Formula, Symmetry, Case, Theory, Remark, Result, experiment
Lu2SiO5, P21/c, Al on Si's site, r²SCAN with HSE06 band edges, further charges may be stable, number of unpaired electrons in the 0 charge state 1; number of unpaired electrons in the -1 charge state 0.00, -
intermetallic MgLaNi2Sn2, P-3m1, -, DFT-PBEsol, -, density of electronic states g(E) within roughly 0.2 eV on either side of the Fermi level 0.647 states/eV per atom, -
Pb7 S19 Sb8, C2/c, -, r²SCAN+rVV10, -, average volume per atom 25.6 Å³ per atom, volume = 25.47 Å³/atom (diffraction)
intermetallic ScMg2Au3, P-3m1, -, DFT-r2SCAN, -, unscreened intraband plasma energy 5.61 eV; lowest principal unscreened plasma frequency 5.56 eV; lowest plasmon energy 10.89 eV; Q_LSP (−ε′/ε″) at 633 nm 1.3; solar absorptance at zero transmittance 24 %; fraction of daylight transmitted by a 10-nm-thick film 37 %, -